r2SCAN+rVV10 predicts that ZrSeS (No. 31) has a shear modulus of 20.2 GPa, a Young's modulus of 50.6 GPa, a Poisson ratio of 0.25, a density of 4.54 g/cm³, a hydrostatic bulk modulus of 27.2 GPa and a universal anisotropy index of 7.2.
r2SCAN+U gives LaCo3O6 (No. 12) (at 300 K) a frequency below which heat is carried (50%) of 187 cm-1 and a frequency below which heat is carried (90%) of 346 cm-1.
r2SCAN predicts that a self-trapped electron in Ga4AsP3 (P-43m) (remark: no self-trapped carrier was found) has a trapping energy of 0.00 eV.
HSE06 predicts that Cs2InBr5 (No. 107) has a calculated band gap of 3.64 eV.
r2SCAN predicts that YCuS2 (P2/m) (at 300 K) has a lattice thermal conductivity (a) of 2.2 W/(m K), a lattice thermal conductivity (b) of 3.1 W/(m K) and a lattice thermal conductivity (c) of 2.0 W/(m K).
r2SCAN gives CoRu2Ni3GeSi5 (No. 99) a density of states within about 0.4 eV of the Fermi level of 0.454 states/eV per atom.
PBEsol predicts that MgRuZn (No. 38) has an energy of formation of 0.05 eV/atom.
When BaHgS2 (Pmc21) is measured, the volume is 27.86 Å³/atom (296 K, diffraction). r2SCANh gives BaHgS2 (No. 26) a volume of 28.4 Å³/atom.